{"formula": "Pt2CoAl", "sg": "P4/mmm", "xc": "DFT-r2SCAN", "total magnetic moment per atom [Bohr magnetons per atom]": 0.00}
{"formula": "W4Mo3Cr", "sg": "P4/mmm", "xc": "DFT-r2SCAN", "intensity reflection coefficient at 450 nm [%]": 58, "intensity reflection coefficient at 550 nm [%]": 55, "intensity reflection coefficient at 633 nm [%]": 54, "intensity reflection coefficient at 650 nm [%]": 55}
{"formula": "YPt2(111) deposited on Nb2O5(100)", "xc": "r²SCAN+rVV10", "closest atomic contact across the interface [Å]": 2.16, "interface dipole Δ [eV]": -1.20}
{"formula": "hexagonal WRe2S6", "sg": "P-6m2, No. 187", "xc": "DFT (LDA)", "formation energy per atom [eV per atom]": -0.79}
{"formula": "wolframite-type gallium tantalate", "case": "+2% (010) biaxial strain", "xc": "DD-RSH-CAM", "computed energy band gap [eV]": 6.19, "lab value": "unstrained GaTaO4 (P2/c): band gap 4.61 eV (powder, diffuse reflectance)"}
{"formula": "amorphous Ge46Zn34Ti20 oxide", "xc": "DFT-r2SCAN", "remark": "a learned potential made the glass", "ε(0)": 11.982}
{"formula": "Y3InO6", "sg": "R-3", "xc": "QSGW", "computed energy band gap [eV]": 7.07, "lab value": "Y1.5In0.5O3 (alloy, Ia-3): band gap 4.7 eV (film, UV-vis transmission)"}
{"formula": "monoclinic C12H12O2", "sg": "P2_1/c, No. 14", "xc": "r²SCAN+rVV10", "modulus of elasticity in shear [GPa]": 5.7, "Young's modulus [GPa]": 14.8, "Poisson coefficient": 0.31, "density ρ [g/cm³]": 1.43, "bulk modulus (K) [GPa]": 12.7, "universal anisotropy index A^U": 4.2}